Simulation summary

| crystal | space group | case | theory | remark | result | experimental value |
|---|---|---|---|---|---|---|
| TaNiB | Cmcm | at 4 GPa | MACE-MPA-0 (machine-learned potential) | - | volume 11.0 Å³/atom | - |
| PrRbSiTe4 | P21/m, no. 11 | - | r²SCAN+rVV10 shifted to the HSE06 gap | - | refractive index at 589 nm (at 31° from c) 2.75; refractive index at 589 nm (at 13° from a) 3.07; refractive index at 589 nm (along b) 3.10 | - |
| HTB-FeF3 | Cmcm, no. 63 | - | r²SCAN+U | - | net moment 0.00 μB/atom | - |
| MoN | P63/mmc, no. 194 | - | r²SCAN | - | highest mode slope 3.2 cm-1/GPa; highest mode Gruneisen parameter 1.95; least Gruneisen parameter of modes from 50 cm-1 1.64; bulk modulus 370 GPa | MoN (P63mc): bulk modulus 345 GPa (powder, synchrotron X-ray diffraction in a diamond anvil cell) |
| Ir2MnTe6 | C2/m, no. 12 | - | r²SCAN | - | magnetisation 0.16 T; spin polarisation at Fermi level 9 % | - |
| C22H18Br2N2O8 | C2/m, no. 12 | - | HSE06 | - | calculated least direct gap 3.32 eV; calculated band gap with spin-orbit coupling 3.31 eV | - |
| Th5PSe4 | I4/mmm, no. 139 | - | r²SCAN | - | shear modulus 34 GPa; Young's modulus 92 GPa | - |
| C2/m Al2O3(100) on P63/mmc MoSe2(0001) | - | - | r²SCAN+rVV10 | - | work of separation 0.387 J/m²; shortest distance across 3.23 Å; interface dipole 0.111 eV | - |
| Al4CuPtCa2 | Amm2, no. 38 | - | PBEsol | - | bulk modulus 66 GPa | - |
| ordered Sr0.75Ca0.25Se | Cmmm, no. 65 | hole carriers | HSE06+SOC | - | Seebeck coefficient at 900 K (doping 1e+18 per cm³) 647 μV/K; Seebeck coefficient at 900 K (doping 1e+19 per cm³) 449 μV/K; Seebeck coefficient at 900 K (doping 1e+20 per cm³) 257 μV/K; Seebeck coefficient at 900 K (doping 1e+21 per cm³) 105 μV/K | - |
| C18H28N2O9 | C2 | - | r²SCAN+rVV10 | - | electron density of states mass 7.7 m_e; effective density of conduction states at 300 K 5.4e+20 per cm³; distance to the next conduction band 0.14 eV; hole mass 8.1 m_e; hole density of states mass 5.7 m_e; effective density of valence states at 300 K 3.4e+20 per cm³ | - |
| NiSbO2(0 0 1) surface | C2221, no. 20 | 9.8 Å thick layer | r²SCAN | - | net moment 0.25 μB/atom | - |
| PtCu5Ga2 | Pbam | - | r²SCAN | - | volume 12.7 Å³/atom | - |
| Ba2YHO3 | P4/nmm | O vacancy, site 2c at 0.25 0.25 0.92 | HSE06 | - | transition level above valence band (-1/-2) 4.53 eV; transition level below conduction band (-1/-2) 0.06 eV | - |
| CsTaB2O6 | Pmn21 | electrons | HSE06+SOC | - | highest power factor over relaxation time (300 K) 7.1 ×10¹⁰ W/(m K² s); highest power factor over relaxation time (600 K) 19 ×10¹⁰ W/(m K² s); highest power factor over relaxation time (900 K) 32 ×10¹⁰ W/(m K² s) | - |
| TiMnTe4 | P-3m1 | - | HSE06 | - | largest spin moment on one atom 3.896 μB | - |
| Pt6Co5Mo | Immm, no. 71 | - | EAM (force field) | - | shear modulus (Hill average) 64.29 GPa; Young's modulus (Hill average) 176.7 GPa; Poisson's ratio (Hill average) 0.375; longitudinal speed of sound in a polycrystal 4.445 km/s; transverse speed of sound in a polycrystal 1.990 km/s; elastic Debye temperature 282.0 K | - |
| MgNa3As | P4/nmm, no. 129 | - | r²SCAN | - | energy of formation -0.45 eV/atom | - |
| Rb2AgS3C3N3(0 1 0) surface | P21/c, no. 14 | terminated by Rb over N, from the bulk band edges | r²SCAN | - | surface electron affinity 1.21 eV | - |
| LaMgNi10 | Pmmm | - | r²SCAN | - | volume 13.2 Å³/atom | - |
| LuYO3 | P21/m | on the lattice of LaYO3 | r²SCAN+D3(BJ) | - | lowest optical phonon at the zone centre (negative if imaginary) -55.14 cm⁻¹; mean electronic relative permittivity 3.303; long-wavelength refractive index (mean over directions) 1.817 | - |
| Fe5P4O16 | P-1, no. 2 | - | r²SCAN+U | - | energy of formation -2.14 eV/atom | - |
| TmAu(111) (Pm-3m) on top of CaMg2Sb2(10-11) (P-3m1) | - | - | r²SCAN+rVV10 | - | shortest distance across 2.67 Å; interface dipole -0.26 eV | - |
| GaMg2CuSe4 | I-42m, no. 121 | - | r²SCAN | signs depend on the cell's orientation | piezoelectric stress coefficient (e14) -0.16 C/m²; piezoelectric stress coefficient (e36) -0.09 C/m² | - |
| HfNbGeC | P-3m1 | - | r²SCAN | - | volume 15.1 Å³/atom | - |
| Np2Ac5O12 | P1, no. 1 | - | r²SCAN+U | - | other spins edge below the valence band top 1.34 eV; other spins edge above the conduction band bottom 0.60 eV | - |
| GaInBP3 | P63mc, no. 186 | biaxial ε_∥ = -1%, (0001) plane | r²SCAN | - | lowest optical phonon at the zone centre (negative if imaginary) 42.32 cm⁻¹ | - |
| SnPtSe | Pca21, no. 29 | hole carriers | r²SCAN+SOC | The undoped crystal's own electrons and holes change the coefficient by 10 μV/K or more up to 10¹⁹ per cm³ at 600 K and up to 10²⁰ at 900 K, and the second set's often at heavier doping and lower temperature too. Those values, of which some even have their sign reversed, hang on the gap, and on giving electrons and holes the same relaxation time. r2SCAN usually makes a gap too narrow. HSE06 gives these bands a gap of 0.67 eV | Seebeck coefficient at 300 K (doping 1e+18 per cm³) 551 μV/K; Seebeck coefficient at 300 K (doping 1e+19 per cm³) 358 μV/K; Seebeck coefficient at 300 K (doping 1e+20 per cm³) 189 μV/K; Seebeck coefficient at 300 K (doping 1e+21 per cm³) 64 μV/K | - |
| Ni4GeSb | Cmcm, no. 63 | - | r²SCAN | - | states at the Fermi level 0.61 per eV per atom | - |
| Al2Te3 | Pmmn, no. 59 | - | optB86b-vdW | - | energy of formation -0.41 eV/atom | Al2Te3 (phase not stated): formation enthalpy -318.8 kJ/mol, or -0.6608 eV/atom (298 K) |
| HfAg3NaTe4 | P-43m, no. 215 | - | TASK | - | calculated band gap 2.63 eV | - |
| AlB5N3P3 | Cm, no. 8 | - | PET-OMAD-S (machine-learned potential) | - | shear modulus (Hill average) 137.4 GPa; Young's modulus (Hill average) 327.6 GPa; Poisson's ratio (Hill average) 0.192; longitudinal speed of sound in a polycrystal 10.59 km/s; transverse speed of sound in a polycrystal 6.537 km/s; elastic Debye temperature 1021 K | - |